Computed values

monoclinic AlGaO<sub>3</sub> (C2/m, #12)
functional: DFT-r2SCAN
density of states effective mass for electrons: 0.35 m_e
electron effective density of states (Nc) at 300 K: 5.2e+18 cm⁻³
ΔE to next CB: 2.21 eV
effective hole mass: 3.5 m_e
m<sub>h</sub>* (DOS): 4.7 m_e
N<sub>V</sub> (300 K): 2.6e+20 cm⁻³

tetragonal PdRh<sub>2</sub>CaC (P4/mmm, #123)
functional: DFT-r2SCAN
main component V<sub>zz</sub> of the EFG tensor at Ca: -0.65 ×10²¹ V/m²
η of the EFG at Ca: 0.00
magnitude of e²qQ/h at the Ca site: 0.643 MHz
highest nuclear quadrupole resonance frequency of calcium: 0.138 MHz
main component V<sub>zz</sub> of the EFG tensor at Rh: 2.14 ×10²¹ V/m²
η of the EFG at Rh: 0.24

monoclinic VMnFr<sub>2</sub>S<sub>4</sub> (C2/c, #15)
functional: r2SCAN+rVV10
electron effective mass: 2.80 m_e

monoclinic AlNi<sub>2</sub>Mg<sub>3</sub>La<sub>2</sub> (Cm, #8)
functional: DFT-r2SCAN
width of the hyperbolic frequency range: 0.00 eV
interband ε<sub>2</sub> averaged over 800–2500 nm: 36

Ga2Al2PSb3 (Fmm2)
functional: DFT (LDA)
hole effective mass m<sub>h</sub>* harmonically averaged over directions: 0.152 m_e

2H-AlCuO<sub>2</sub>
functional: r2SCAN+rVV10
total magnetic moment per atom: 0.00 Bohr magnetons per atom

Cr2O3 (R-3c)
functional: DFT-r2SCAN
elastic constant C<sub>33</sub>: 358 GPa
elastic constant C<sub>44</sub>: 157 GPa
elastic constant C<sub>66</sub>: 107 GPa
observed: C33 = 362 GPa (single crystal), C44 = 159 GPa (eskolaite, 298 K)

tetragonal IrOsGdSi<sub>2</sub> (I-4m2, #119), osmium-189 Mössbauer spectra
functional: DFT-r2SCAN
Os isomer shift relative to a ¹⁸⁹Ir source: 0.24 mm/s

triclinic SiO<sub>2</sub> (P1, #1), uniaxial strain ε = -1% along [100]
functional: DFT-HSE06
longest Si bond length in the first coordination shell: 1.634 Å
average transverse strain: 0.195 %

monoclinic Y<sub>6</sub>AsTe<sub>3</sub>S<sub>2</sub> (C2/m, #12)
functional: r2SCAN+rVV10
B<sub>0</sub>: 78 GPa

tetragonal AlZn<sub>4</sub>Ca<sub>2</sub>Ge<sub>3</sub> (P-4m2, #115)
functional: BEEF-vdW
N(E) within ~0.4 eV of E<sub>F</sub>: 0.201 states/eV per atom

tetragonal HfBa<sub>2</sub>O<sub>4</sub> (I4/mmm, #139), O<sub>i</sub>
functional: DFT-HSE06
(0/-2) level relative to the valence band maximum: 2.56 eV
(0/-2) level's depth below the conduction band minimum: 2.29 eV

rhombohedral AuBa<sub>2</sub>O<sub>2</sub>Cl (R-3m, #166)
functional: DFT-r2SCAN
low-frequency dielectric constant: 8.6

anhydrite III (CaSO<sub>4</sub>) (P6<sub>4</sub>22, #181), 300 K
functional: DFT-r2SCAN
phonon frequency below which 90% of the heat is carried for a grain size of 100 nm: 193 cm-1

trigonal La<sub>2</sub>O<sub>2</sub>CN<sub>2</sub> (P-3m1, #164), mobile holes (h⁺)
functional: HSE06 + spin-orbit coupling
Seebeck coefficient S at T = 900 K and doping concentration 1e+18 cm⁻³: 872 uV/K
Seebeck coefficient S at T = 900 K and doping concentration 1e+19 cm⁻³: 673 uV/K
Seebeck coefficient S at T = 900 K and doping concentration 1e+20 cm⁻³: 475 uV/K
Seebeck coefficient S at T = 900 K and doping concentration 1e+21 cm⁻³: 275 uV/K

orthorhombic HfBi<sub>2</sub>S<sub>5</sub> (Cmcm, #63)
functional: r2SCAN+rVV10
mean net atomic charge of Bi from Bader analysis: 1.45 e
mean net atomic charge of Hf from Bader analysis: 2.25 e
mean net atomic charge of S from Bader analysis: -1.03 e

C15H11ClO2 (P-1)
functional: r2SCAN+rVV10
density of states effective mass for electrons: 6.2 m_e
electron effective density of states (Nc) at 300 K: 3.9e+20 cm⁻³
ΔE to next CB: 0.18 eV
effective hole mass: 4.0 m_e
m<sub>h</sub>* (DOS): 4.6 m_e
N<sub>V</sub> (300 K): 2.5e+20 cm⁻³

monoclinic Rb<sub>2</sub>HOBr (P2<sub>1</sub>/m, #11), +1% [001] uniaxial strain, lateral dimensions fixed
functional: DFT-r2SCAN
total energy per atom referenced to zero strain: 0.252 meV/atom
uniaxial stress σ (positive in tension): 0.304 GPa

monoclinic Pt<sub>2</sub>CdNa<sub>2</sub>O<sub>6</sub> (C2/m, #12)
functional: DFT-r2SCAN
E<sub>hull</sub>: 36 meV/atom
atomization energy per atom: 4.00 eV/atom
crystal density: 7.66 g/cm³
ΔE<sub>f</sub> with SOC: -1.139 eV/atom

monoclinic GaBiO<sub>3</sub> (Cm, #8)
functional: r2SCAN shifted to the HSE06 gap
refractive index n (λ → ∞): 2.22
electronic dielectric constant: 4.91
refractive index at a wavelength of 589 nm: 2.29
static electronic birefringence: 0.125
birefringence at a wavelength of 589 nm: 0.146
Abbe number: 23

antiperovskite Fe<sub>4</sub>N
functional: HSE06+D3
total magnetic moment per atom: 2.20 Bohr magnetons per atom
observed: saturation moment per atom = 1.77 μB (γ′, antiperovskite, 0 K)

Hg3MnS2F6 (P-3m1)
functional: r2SCAN+U+rVV10
calculated minimum direct band gap: 3.28 eV
calculated band gap with SOC: 3.23 eV

ScCuAu4Zn2 (R-3m)
functional: DFT-r2SCAN
imaginary dielectric function ε<sub>2</sub> (interband only) at 3 eV: 12
imaginary dielectric function ε<sub>2</sub> (interband only) at 5 eV: 6.2

tetragonal Ag<sub>5</sub>MgEu (I-4m2, #119)
functional: DFT-r2SCAN
main component V<sub>zz</sub> of the EFG tensor at Eu: -1.88 ×10²¹ V/m²
η of the EFG at Eu: 0.00
magnitude of e²qQ/h at the Eu site: 41.1 MHz
highest nuclear quadrupole resonance frequency of europium: 12.3 MHz
main component V<sub>zz</sub> of the EFG tensor at Mg: -0.36 ×10²¹ V/m²
η of the EFG at Mg: 0.00